First-principles data

Formula	Space group	System	Functional	Result	experimental value
A15 AuTa₃	-	-2.4% uniaxial strain along [110]	EAM (force field)	volume 18.8 Å³ per atom	unstrained AuTa3 (Pm-3n): volume 17.78 Å³/atom (diffraction)
IrLaNiO₆	P312, #149	nickel 2p3/2 core state	r2SCAN+U	binding energy from the valence band top 856.28 eV	-
CaNNbO₂	I4/mcm, #140	-	LDA	volume 11.8 Å³ per atom	-
FeCo5	P-3m1	-	r2SCAN + spin-orbit coupling	spin magnetisation 2.17 T	-
Ag₂MoPd₅	I4/mmm, #139	-	r2SCAN	states at the Fermi level 0.60 per eV per atom	-
NbV2MoTe8	Pmm2	-	r2SCAN+rVV10	electrons per atom (filled shells, Te 5s) 1.8; band centre from the Fermi level (filled shells, Te 5s) -11.20 eV; electrons per atom (filled shells, Te 5p) 4.2; band centre from the Fermi level (filled shells, Te 5p) -2.85 eV	-
Co₂FeSb₂Sc	Pmn2₁, #31	-	HSE06	theoretical gap of one spin 0.97 eV	-
HfK₂Li₂S₄	C2/m, #12	-	rev-vdW-DF2	theoretical band gap 1.54 eV	-
CrO₈SiTe	P1̄, #2	-	r2SCAN+rVV10	bulk modulus 31 GPa	-
ThHf2Fe9	R-3m	-	r2SCAN	shear modulus 81 GPa; Young's modulus 204 GPa	-
B₂Ba₂CoO₆	C2/m, #12	-	HSE06	sizes of the largest moments within atomic spheres (Co) 2.65 μB	-
C₈H₁₀KNO₆S	P1̄, #2	-	r2SCAN+rVV10	hole density of states mass 14 m_e; effective density of valence states at 300 K 1.3e+21 per cm³; distance to the next valence band 0.01 eV	-
AcSiBO5	P3121	-	r2SCAN	energy above hull 0.0 meV/atom; cohesive energy 6.85 eV/atom; density 5.92 g/cm³; formation energy with spin-orbit coupling -3.269 eV/atom	-
Sr3Ga2TaO9	P-3m1	-	r2SCAN	states at the Fermi level 0.20 per eV per atom	-
B₆As(0001) (R3̄m) on top of MoTe₂(0001) (P6₃/mmc)	-	-	r2SCAN+rVV10 with HSE06 band edges	valence offset (film less substrate) -1.66 eV; conduction offset (film less substrate) 0.524 eV	-
P42/mnm MgF2(101) on Pnma MgB4(001)	-	-	r2SCAN+rVV10 with HSE06 band edges	valence offset (film less substrate) -7.11 eV; conduction offset (film less substrate) 1.85 eV	-
Li₆Mg₂Se₆Sn	R3̄, #148	-	TASK	theoretical excess of the least direct gap over the band gap in TASK 0.19 eV	-
MgO(100) (Fm3̄m) deposited on GeTe(100) (Fm3̄m), lattice match 2	-	-	r2SCAN+rVV10	work of separation 0.403 J/m²; shortest distance across 3.19 Å; interface dipole -0.193 eV	-
B₃NaS₅	P1, #1	-	r2SCAN	energy of formation -0.68 eV per atom	-
NiGe14Si17	Pm	-	r2SCAN	volume 20.9 Å³ per atom	-
BaGeNa₂SSe₃	Cm, #8	-	HSE06	theoretical band gap 2.79 eV	-
RuBiSb	P21/c	-	r2SCAN	energy of formation -0.10 eV per atom	-
Mn2FeGa	-	(110) film, about 8 Å thick, with Al for the outermost Ga	HSE06	theoretical band gap 0.00 eV	-
Br₃K₂Tl	Immm, #71	(001) facet, 13.9 Å film	r2SCAN	surface energy 0.25 J/m²	-